Simulation summary

Q: What does DFT (r2SCAN) give for CoGaV3Se8 (cobalt gallium vanadium selenide) [#160] (for T = 300 K)?
A: The grain-interior phonon thermal conductivity parallel to a at 100 nm grain size is 3.1 W/(m·K), the phonon thermal conductivity in the b direction inside one 100 nm grain is 3.1 W/(m·K) and the c-axis lattice thermal conductivity of a single 100 nm grain is 2.3 W/(m·K).

Task: estimate the DFT-PBEsol result for Ti4NiAg [Cmmm].
Answer: E_form -0.13 eV atom⁻¹

Q: What does DFT (r2SCAN) give for the (001) facet of FeB-type CuY [#62] (outermost layer CuY, subsurface CuY)?
A: The work function is 3.15 eV.

Q: What does r²SCAN+U give for monoclinic iron(III) arsenate?
A: The modulus of elasticity in shear is 40.6 GPa, the E is 105 GPa, the Poisson's ratio is 0.29, the crystallographic density D_x is 4.30 g/cc, the bulk modulus under hydrostatic loading is 78.1 GPa and the universal anisotropy index A^U is 0.60.
When it is measured, the density is 4.32 g/cm³ (monoclinic, single crystal, specific gravity).

Q: What does DFT (r2SCAN) give for CsCu5Se3 (cesium copper selenide) [#51]?
A: The average QTAIM charge of Cs is 0.81 e, the average QTAIM charge of Cu is 0.29 e and the average QTAIM charge of Se is -0.76 e.

Task: estimate the DFT (r2SCAN) result for Y5Cu4Zn [P4/mmm].
Answer: electric field gradient V_zz at Zn -0.67 ×10²¹ V/m², Zn-site field-gradient asymmetry parameter 0.00, magnitude of C_Q(Zn) 1.97 MHz and frequency of the uppermost Zn NQR line 0.592 MHz

Task: estimate the DFT (r2SCAN) result for RuGe (ruthenium germanide) [#221].
Answer: unscreened Drude plasma energy 6.53 eV, solar absorptance of an opaque sample 42 %, T_vis of a 10 nm film 25 % and interband ε_2 averaged over 800–2500 nm 12

Task: estimate the DFT (r2SCAN) result for VPd5Zn4 intermetallic [#123].
Answer: mean atomic volume 14.1 A^3/atom

Task: estimate the DFT (r2SCAN) result for Y2Pt4CuGe3 [P-4m2].
Answer: average volume of yttrium atoms by Bader partitioning 15.5 Å³, average volume of platinum atoms by Bader partitioning 22.9 Å³, average volume of copper atoms by Bader partitioning 12.8 Å³ and average volume of germanium atoms by Bader partitioning 15.1 Å³

Q: What does DFT (r2SCAN) give for La2Pd3InGa4 intermetallic [#115]?
A: The mean atomic volume is 20.4 A^3/atom.

Task: estimate the DFT (r2SCAN) result for BiScRuO6 [P-31c].
Answer: K_0 122 GPa

Task: estimate the HSE06+D3(BJ) result for ZrHfS2Te2 [#8] (-1% (100) biaxial strain).
Answer: D(E) averaged from about 0.2 eV below to about 0.2 eV above E_F 0.067 states/eV per atom, strain energy 1.935 meV per atom and average in-plane stress (tensile positive) -1.161 GPa

Q: What does r²SCAN with spin–orbit coupling give for holes in rhombohedral Bi2Te3 [R-3m] (remark: The undoped crystal's own electrons and holes change the coefficient by 10 μV/K or more up to 10¹⁹ per cm³ at 300 K, up to 10²⁰ at 600 K and up to 10²⁰ at 900 K, and the second set's often at heavier doping and lower temperature too. Those values hang on the gap, and on giving electrons and holes the same relaxation time. r2SCAN usually makes a gap too narrow. HSE06 gives these bands a gap of 0.09 eV)?
A: The Seebeck coefficient (1e+18 cm⁻³ doping, 600 K) is 19 uV/K, the Seebeck coefficient (1e+19 cm⁻³ doping, 600 K) is 69 uV/K, the Seebeck coefficient (1e+20 cm⁻³ doping, 600 K) is 169 uV/K and the Seebeck coefficient (1e+21 cm⁻³ doping, 600 K) is 83 uV/K.

Q: What does PET-MAD-S 1.6 (machine-learned potential) give for SrLuF5 (strontium lutetium fluoride) [#15]?
A: The mean atomic volume is 13.2 A^3/atom.

Task: estimate the DFT (r2SCAN) result for CdPaF6 (cadmium protactinium fluoride) [#225].
Answer: E_form -3.46 eV atom⁻¹

Q: What does r²SCAN+rVV10 give for In2MnSe2S2 [#5] (for T = 600 K)?
A: The third-order anharmonic force in classically sampled thermal configurations as a percent of the harmonic force is 30, the percent 4-phonon contribution to τ⁻¹ of heat-carrying phonons is 20 and the percentage contribution of tunneling to thermal conductivity is 4.

Task: estimate the r²SCAN with HSE06 band edges result for interstitial O in Sr6SnO8 [Fm-3m] (in the growth that favours it most).
Answer: E_form at the VBM (q = +2) 0.97 eV, E_form at the VBM (q = +1) 0.52 eV, E_form at the VBM (q = 0) 1.37 eV, E_form at the VBM (q = -1) 4.08 eV and E_form at the VBM (q = -2) 7.33 eV

Q: What does r²SCAN+rVV10 give for Ba5Bi2Sb (barium bismuth antimonide) [#55]?
A: The magnitude of C_Q(Sb) is 182 MHz and the frequency of the uppermost Sb NQR line is 53.4 MHz.

Q: What does hybrid DFT (HSE06) give for Li2SnS3 (lithium tin sulfide) [#15]?
A: The theoretical energy band gap is 2.30 eV.
Experimentally, it has a band gap of 2.38 eV.

Task: estimate the DFT (r2SCAN) result for BiRuO4 (bismuth ruthenium oxide) [#14].
Answer: mean Ru spin magnetic moment including the spin polarization it induces 2.44 μB

Q: What does hybrid DFT (HSE06) give for Bi2Sc4AsTe [#65]?
A: The mean atomic volume is 24.8 A^3/atom.

Task: estimate the optPBE-vdW result for a neutral Co vacancy defect in InCoTiS3 (indium cobalt titanium sulfide) [#11] (36-atom cell, chemical potentials of the pure elements) (remark: doubtful: it includes the strain energy of another functional's geometry).
Answer: defect formation enthalpy ΔH_f 0.53 eV

Q: What does r²SCAN+rVV10 with HSE06 band edges give for a S vacancy defect in Tl3SbS3 [#160] (growth conditions giving the lowest defect formation energy) (remark: further charges may be stable)?
A: The E_form at the VBM (q = +2) is -0.65 eV, the E_form at the VBM (q = +1) is 0.08 eV and the E_form at the VBM (q = 0) is 1.09 eV.

Q: What does DFT (r2SCAN) give for Cs3Tl2Pb4 [Immm]?
A: The net magnetization is 0.00 μB per atom.